{"formula": "BaSrSTe", "sg": "R3m", "xc": "hybrid DFT (HSE06)", "ΔH_f [eV atom⁻¹]": -2.12}
{"formula": "Sc2BAlN4", "sg": "P3m1", "xc": "DFT-PBEsol", "ΔH_f [eV atom⁻¹]": -1.18}
{"formula": "Ta3Si4Ge2", "sg": "C2", "xc": "DFT (r2SCAN)", "ΔH_f [eV atom⁻¹]": -0.34}
{"formula": "CaGe2As2", "sg": "R-3m", "xc": "DFT (r2SCAN)", "ΔH_f [eV atom⁻¹]": -0.47}
{"formula": "LaPt2GaSi", "sg": "P4/nmm", "xc": "DFT (r2SCAN)", "ΔH_f [eV atom⁻¹]": -1.15}
{"formula": "Ba2MgAsP", "sg": "Cmc21", "xc": "DFT (r2SCAN)", "ΔH_f [eV atom⁻¹]": -1.24}
{"formula": "B2 PdIn", "experimental value": "formation enthalpy -122.8 kJ/mol (powder, 320 K, liquid-tin solution calorimetry)", "xc": "PBE0", "ΔH_f [eV atom⁻¹]": -0.72}
{"formula": "Ca2Au2Cd3", "sg": "C2/m", "xc": "DFT-PBEsol", "ΔH_f [eV atom⁻¹]": -0.53}
{"formula": "Hg6S3Se2Te", "sg": "P3m1", "xc": "DFT (LDA)", "remark": "doubtful: it includes the strain energy of another functional's geometry", "ΔH_f [eV atom⁻¹]": -0.20}
{"formula": "BaTa2As2O11", "sg": "R-3m", "xc": "DFT-PBEsol", "ΔH_f [eV atom⁻¹]": -2.30}
{"formula": "AgIn3", "sg": "P4/mmm", "xc": "DFT (r2SCAN)", "ΔH_f [eV atom⁻¹]": 0.00}
{"formula": "NiCuAl4", "sg": "P3m1", "xc": "MS-B86bl", "ΔH_f [eV atom⁻¹]": -0.19}
{"formula": "AcNbO4", "sg": "I41/a", "xc": "DFT (r2SCAN)", "ΔH_f [eV atom⁻¹]": -3.42}
{"formula": "V3Si0.25Sb0.75", "sg": "Pm-3n", "case": "randomly substituted solid solution", "xc": "DFT (r2SCAN)", "ΔH_f [eV atom⁻¹]": -0.33}
{"formula": "HgCdSeTe", "sg": "P-4m2", "xc": "WC", "remark": "doubtful: it includes the strain energy of another functional's geometry", "ΔH_f [eV atom⁻¹]": -0.31}
{"formula": "Ba2SrGaO", "sg": "P4/mmm", "xc": "DFT (LDA)", "ΔH_f [eV atom⁻¹]": -1.48}
{"formula": "Cu2NiWS6", "sg": "P21", "xc": "r²SCAN+rVV10", "ΔH_f [eV atom⁻¹]": -0.45}
{"formula": "Ta5Cu", "sg": "Cmmm", "xc": "r²SCAN+D3(BJ)-ATM", "ΔH_f [eV atom⁻¹]": 0.12}
{"formula": "ordered Cd0.25Hg0.75Te", "sg": "Amm2", "xc": "DFT (r2SCAN)", "ΔH_f [eV atom⁻¹]": -0.26}
{"formula": "Cs4Th3PuS8", "sg": "R-3m", "xc": "r²SCAN+rVV10", "ΔH_f [eV atom⁻¹]": -1.95}
{"formula": "CsK3GaI5", "sg": "P1", "xc": "DFT-PBEsol", "ΔH_f [eV atom⁻¹]": -1.38}
{"formula": "ScPd2Ga2", "sg": "P-3m1", "xc": "DFT (r2SCAN)", "ΔH_f [eV atom⁻¹]": -0.74}
{"formula": "SrCuH3", "sg": "Cmc21", "xc": "DFT-PBEsol", "ΔH_f [eV atom⁻¹]": -0.40}
{"formula": "K4MgTi4Te9", "sg": "P3m1", "xc": "DFT (r2SCAN)", "ΔH_f [eV atom⁻¹]": -1.02}
{"formula": "CaMg2Zn3", "sg": "P4/mmm", "xc": "optPBE-vdW", "ΔH_f [eV atom⁻¹]": -0.19}
{"formula": "LaAgZn2Al", "sg": "Imm2", "xc": "DFT-PBEsol", "ΔH_f [eV atom⁻¹]": -0.32}
{"formula": "Mn4C5", "sg": "I4/m", "xc": "DFT-PBEsol", "ΔH_f [eV atom⁻¹]": 0.54}
{"formula": "SnSe0.1S0.9", "sg": "Pnma", "case": "randomly substituted solid solution", "xc": "r²SCAN+rVV10", "ΔH_f [eV atom⁻¹]": -0.52}
{"formula": "YScAuAg", "sg": "P4mm", "xc": "SCAN+rVV10", "remark": "doubtful: it includes the strain energy of another functional's geometry", "ΔH_f [eV atom⁻¹]": -0.76}
{"formula": "aluminium antimonate", "sg": "Pnc2", "xc": "DFT (r2SCAN)", "ΔH_f [eV atom⁻¹]": -2.28}
{"formula": "Ca2MgNP", "sg": "P4/mmm", "xc": "hybrid DFT (HSE06)", "ΔH_f [eV atom⁻¹]": -0.99}
{"formula": "alpha-tungsten monoboride", "experimental value": "formation enthalpy -63 kJ/mol (α, tetragonal Bg α-MoB-type, 298 K)", "xc": "BEEF-vdW", "remark": "doubtful: it includes the strain energy of another functional's geometry", "ΔH_f [eV atom⁻¹]": -0.37}